First-principles data

Within r²SCAN with HSE06 band edges, a magnesium-for-scandium substitution in scheelite-type ScVO4 is found to have a (-1/+1) level relative to the valence band maximum of 0.89 eV and a (-1/+1) level's depth below the conduction band minimum of 3.08 eV.
Within r2SCAN meta-GGA, Mg4In2Bi (space group Cmcm, no. 63) is found to have an absorptive part of the interband relative permittivity at 0.5 eV of 67, an absorptive part of the interband relative permittivity at 0.75 eV of 58, an absorptive part of the interband relative permittivity at 1 eV of 42, an absorptive part of the interband relative permittivity at 1.25 eV of 42, an absorptive part of the interband relative permittivity at 1.5 eV of 37 and an absorptive part of the interband relative permittivity at 2 eV of 28.
SrTaNO2 (space group P4mm, no. 99) was studied in SevenNet-l3i5 (machine-learned potential), where its frequency of the lowest Γ-point optical mode (negative values denote imaginary frequencies) equals 94.36 1/cm.
Within r2SCAN meta-GGA, Sn4P7N (space group R3, no. 146) (remark: doubtful) is found to have a formation energy per atom of 0.07 eV per atom.
Within r2SCAN meta-GGA, AgZnPO4 (space group P21/c, no. 14) is found to have a hull distance of 0.0 meV/atom, a cohesive energy Ec of 4.53 eV per atom and a ρ of 4.53 g/cm³.
An oxygen interstitial in AgTaO3 (space group R-3c, no. 167) was studied in r²SCAN with HSE06 band edges, where its (-1/0) level relative to the valence band maximum equals 1.53 eV, its (-1/0) level's depth below the conduction band minimum equals 1.85 eV, its (-2/-1) level relative to the valence band maximum equals 1.62 eV and its (-2/-1) level's depth below the conduction band minimum equals 1.75 eV.
Within r²SCAN+U shifted to the HSE06 gap, Ba2Ti6O13 (space group C2/m, no. 12) is found to have a refractive index n at 31° from [100] (λ = 589 nm) of 1.32, a principal refractive index at 589 nm (axis inclined 23° to c) of 2.26 and a 589 nm refractive index along an indicatrix axis inclined at 3° to b of 2.50.
Within r²SCAN+U, CuPdO2 (space group Pmmm, no. 47) is found to have an absorptive part of the interband relative permittivity at 3 eV of 3.0 and an absorptive part of the interband relative permittivity at 5 eV of 7.7.
Ti5NbRu6 (space group Immm, no. 71) was studied in r2SCAN meta-GGA, where its ratio of absorption cross-section to particle volume for a small sphere suspended in water at wavelengths of 400 to 700 nm equals 6.3 μm²/μm³ and its ratio of absorption cross-section to particle volume for a small sphere suspended in water at wavelengths of 700 to 1350 nm equals 3.4 μm²/μm³.
CaAgAs (space group F-43m, no. 216) was studied in HSE06 hybrid DFT, where its volume equals 23.3 A^3/atom. When CaAgAs (P-62m) is measured, the volume is 21.32 Å³/atom (diffraction).
NaCaLuF6 (space group Imm2, no. 44) was studied in HSEsol, where its formation energy per atom equals -3.92 eV per atom.
Sr3Ni2Zn4 (space group C2/m, no. 12) was studied in r2SCAN meta-GGA, where its DOS at the Fermi level equals 0.54 per eV per atom.
Within r²SCAN with HSE06 band edges, an aluminum vacancy defect in GaAlP2 (space group P-4m2, no. 115) (at the defect's most favorable μ limit) (remark: further charges may be stable) is found to have a formation energy (charge +3, Fermi level at VBM) of 1.17 eV, a formation energy (charge +2, Fermi level at VBM) of 1.85 eV, a formation energy (charge +1, Fermi level at VBM) of 2.43 eV, a formation energy (charge 0, Fermi level at VBM) of 3.93 eV, a formation energy (charge -1, Fermi level at VBM) of 4.65 eV and a formation energy (charge -2, Fermi level at VBM) of 5.83 eV.
CsLi2BiBr6 (space group R-3) was studied in r²SCAN+D3(BJ), where its formation energy per atom equals -1.62 eV per atom.
Cs3Ca2H7 (space group I4/mmm, no. 139) was studied in r2SCAN meta-GGA, where its electron effective mass m* equals 0.73 m_0.
Within r2SCAN meta-GGA, Cu3Al (space group I4/mmm, no. 139) is found to have a ħω_p of 8.70 eV, a square root of the mean-square Fermi velocity of 10.6 ×10⁵ m/s, a ρ·λ of 7.22 ×10⁻¹⁶ Ω m², a lowest Drude plasma frequency of 8.28 eV, a plasma frequency along the direction where it is highest of 8.91 eV and a resistivity × MFP along the best axis of 7.16 ×10⁻¹⁶ Ω m².
Within r2SCAN meta-GGA, migration of the Ga_In–v_In pair in InP (zinc-blende, triply negative) (remark: this method missed its lab check) is found to have an activation energy for 3D migration of 2.27 eV.
AgBS2 (space group P21, no. 4) was studied in r2SCAN meta-GGA, where its maximum thickness-shear electromechanical coupling coefficient k² equals 6.8 %, its maximum effective transverse piezoelectric coefficient e31,f equals 0.29 C/m² and its maximum harvesting FOM (e31,f)²/(ε_0ε_r) equals 1.1 GPa.
An oxygen vacancy defect in Ba3P6O6N8 (space group P-3, no. 147) was studied in HSE06 hybrid DFT, where its (+1/+2) level relative to the valence band maximum equals 0.59 eV, its (+1/+2) level's depth below the conduction band minimum equals 5.44 eV, its (0/+1) level relative to the valence band maximum equals 1.02 eV and its (0/+1) level's depth below the conduction band minimum equals 5.00 eV.
C5H4CoNO3P (space group P21/c) was studied in r²SCAN+rVV10, where its elastic stiffness constant C46 equals -8.5 GPa.
HoAgTe2 (space group P-421m, no. 113) was studied in HSE06 hybrid DFT, where its intrinsic S at 900 K equals 55 μV K⁻¹.
Within PBEsol with spin–orbit coupling, SrPtGe3 (space group I4mm) is found to have a Drude plasma frequency in the a direction of 4.7 eV and a ħω_p,c of 4.0 eV.
Within r2SCAN meta-GGA, SrCoGe3 (space group I4mm) is found to have a ratio of absorption cross-section to particle volume for a small sphere suspended in water at wavelengths of 400 to 700 nm of 16 μm²/μm³ and a ratio of absorption cross-section to particle volume for a small sphere suspended in water at wavelengths of 700 to 1350 nm of 4.8 μm²/μm³.
Within r²SCAN+rVV10, Ba2CaSn2Sb4 (space group C2/m, no. 12) is found to have an elastic stiffness constant C46 of -2.3 GPa.
Ba2Zn3InAl4 (space group P-4m2) was studied in r2SCAN meta-GGA, where its R at λ = 450 nm equals 58 %, its R at λ = 550 nm equals 55 %, its R at λ = 633 nm equals 57 % and its R at λ = 650 nm equals 56 %.
Within r2SCAN meta-GGA, La2Rh2Sn (space group P4/mbm) is found to have a spectral extent of optical hyperbolicity of 0.00 eV and a ⟨ε2^inter⟩ (800–2500 nm) of 40.
Within r2SCAN meta-GGA, Hf4Fe3Ir (space group P4/mmm, no. 123) is found to have a volume of 16.0 A^3/atom.
Within r2SCAN meta-GGA, CaZn2CoTe4 (space group Pmn21) is found to have a ρ of 5.27 g/cm³, an E_hull (compound itself excluded from the hull) of 69 meV/atom and a cohesive energy Ec of 3.08 eV per atom.
Within r2SCAN meta-GGA, the (10-10) surface of Hf6Sb2As (space group P-62m) (12.9 Å film) is found to have a surface energy γ of 1.36 J m⁻².
Within r²SCAN+U, BiCrSnO6 (space group P42nm, no. 102) (temp. 300 K) is found to have a lattice heat conductivity of 20 W/(m·K), an isotope-pure lattice thermal conductivity (LTC) of 21 W/(m·K), a κ_lat (grain size 100 nm) of 9.8 W/(m·K), a lattice thermal diffusivity αL of 7.8 mm²/s, a CV of 2.62 MJ/(m³ K) and a heat-capacity-weighted anharmonic linewidth-to-frequency ratio in percent of 0.84.
Within PBE0, CaGe(PO4)2 (space group C2/c, no. 15) is found to have a volume of 11.7 A^3/atom. As measured, it has a volume of 11.48 Å³/atom (293 K, diffraction).
Within HSE06 hybrid DFT, migration of the magnesium interstitial in SnO2 (rutile, doubly positive) (remark: this method missed its lab check) is found to have a [0 0 1] migration barrier of 0.28 eV.